Task: estimate the DFT-r2SCAN result for glassy Al2O3-SiO2 (44.9 mol% Al2O3, balance SiO2) (remark: a learned potential made the glass).
Answer: static dielectric constant 6.453

Task: estimate the r2SCAN+rVV10 result for glassy Zr0.76Hf0.12Ti0.12O2 (remark: a learned potential made the glass).
Answer: density 5.84 g/cm³

Task: estimate the r2SCAN+rVV10 result for Cmcm Nb2B3(010) on top of Im-3m Ta(110).
Answer: work of separation 4.38 J/m², shortest distance across 2.68 Å and contact potential -0.774 eV

Q: What does r2SCAN+rVV10 give for glassy Al0.76Hf0.13Zr0.11O0.86N0.51 (remark: a learned potential made the glass)?
A: The density is 4.480 g/cm³, the Young's modulus is 173.140 GPa, the mean coordination of the cations is 4.641, the mean bond length is 1.931 Å and the formation energy is -2.562 eV/atom.

Task: estimate the r2SCAN+SOC result for BaPtUO6 in P-31c.
Answer: r2SCAN gap with the coupling 1.24 eV

Task: estimate the r2SCAN+rVV10 result for SnS/GeSe bilayer.
Answer: binding energy 22.2 meV/Å², spacing 3.21 Å and interface dipole -0.0406 eV

Task: estimate the r2SCAN+rVV10 result for Sr4Ag3Bi8 in P-4m2.
Answer: states at the Fermi level per eV per atom of its element (Sr 4d) 0.41, states at the Fermi level per eV per atom of its element (Ag 4d) 0.097, states at the Fermi level per eV per atom of its element (Bi 6s) 0.021 and states at the Fermi level per eV per atom of its element (Bi 6p) 0.77

Q: What does DFT-r2SCAN give for MgZn2Se3 in Cc (at a temperature of 600 K)?
A: The median free path (heat carriers) is 70 nm, the median speed (heat carriers) is 2.2 km/s and the median lifetime (heat carriers) is 27 ps.

Q: What does PET-OMAD-S (machine-learned potential) give for Ge5SSe3Te in R3m (biaxially strained by +1% in the (0001) plane, cell otherwise fixed)?
A: The lowest optical phonon at the zone centre (negative if imaginary) is 40.23 cm⁻¹.

Task: estimate the GW (G₀W₀@r2SCAN) result for NaYS2 in R-3m.
Answer: calculated least direct gap 4.91 eV, quasiparticle weight at valence top 0.78, quasiparticle weight at conduction bottom 0.81, calculated band gap with spin-orbit coupling 3.98 eV and calculated least direct gap with spin-orbit coupling 4.88 eV
In experiments on NaYS2 (R-3m), the band gap is 4.01 eV (doped, band edge in photoluminescence excitation).

Task: estimate the r2SCAN+rVV10 result for LaIrI in P-3m1.
Answer: formation energy -1.26 eV per atom

Q: What does DFT-HSE06 give for CaMg14NiO16 in P4/mmm?
A: The sizes of the largest moments within atomic spheres (Ni) is 1.70 μB.

Q: What does r2SCAN+U give for SrCoWO6 in C2?
A: The Neel temperature is 4.6 K, the mean field temperature is 8.5 K, the Curie Weiss temperature is 4.3 K, the magnon bandwidth is 7.7 meV, the fastest magnon speed is 1.5 km/s and the slowest magnon speed is 0.39 km/s.

Q: What does r2SCAN+SOC give for Cr3Fe3GeAs2 in P-62m?
A: The magnetic anisotropy constant is -1.27 MJ/m³, the magnetic anisotropy energy is -0.17 meV per magnetic atom and the spin magnetisation is 0.41 T.

Task: estimate the r2SCAN with HSE06 band edges result for interstitial Li in WN2 in Fd-3m (in equilibrium with the phases into which the crystal would decompose).
Answer: formation energy with Fermi level in mid gap -0.62 eV

Q: What does DFT-HSE06 give for Sn migration by the interstitial mechanism in YF3 in Pnma (orthorhombic, charge +4)?
A: The migration barrier (along [0 1 0]) is 1.34 eV.

Task: estimate the rigid-ion Morse (force field) result for CaZn7O8 in P3m1 (+0.75% equibiaxial strain in (10-10)).
Answer: volume 12.4 Å³ per atom

Q: What does DFT (LDA) give for IrCo3 in P-6m2 (remark: not the ground state; doubtful: it includes the strain energy of another functional's geometry)?
A: The formation energy is 0.09 eV per atom.

Task: estimate the DFT-HSE06 result for L12 Pt3Ga.
Answer: volume 14.8 Å³ per atom
Experimentally, Pt3Ga (P4/mbm) has a volume of 14.76 Å³/atom (diffraction).

Q: What does r2SCAN+rVV10 give for P-6m2 WC(10-11) on top of Pmn2_1 Cu2ZnSiS4(010)?
A: The shortest distance across is 1.95 Å and the interface dipole is -0.41 eV.

Q: What does r2SCAN+rVV10 give for TlSb2Cl7 in P-1?
A: The energy above hull is 3 meV/atom, the cohesive energy is 2.84 eV/atom, the density is 3.99 g/cm³ and the formation energy with spin-orbit coupling is -1.102 eV/atom.

Q: What does HSE06+SOC give for holes in Ca4BiAsO in I4mm?
A: The Seebeck coefficient at 300 K (doping 1e+18 per cm³) is 371 μV/K, the Seebeck coefficient at 300 K (doping 1e+19 per cm³) is 187 μV/K, the Seebeck coefficient at 300 K (doping 1e+20 per cm³) is 67 μV/K and the Seebeck coefficient at 300 K (doping 1e+21 per cm³) is 29 μV/K.

Task: estimate the PET-OMat-S+D3(BJ) (machine-learned potential) result for a sheet of Hf2S2SeTe in Pm (1 layer).
Answer: cleavage energy 0.40 J/m²

Task: estimate the DFT-r2SCAN result for Hf3Ti3CoSeS in P-6 (+1.6% equibiaxial strain in (0001)).
Answer: lattice constant a 7.145 Å, lattice constant c 3.382 Å, density 9.430 g/cm³, mean distance to the nearest neighbour 2.578 Å, shortest distance from Se to its first shell of neighbours 2.775 Å and longest distance from Se to its first shell of neighbours 2.798 Å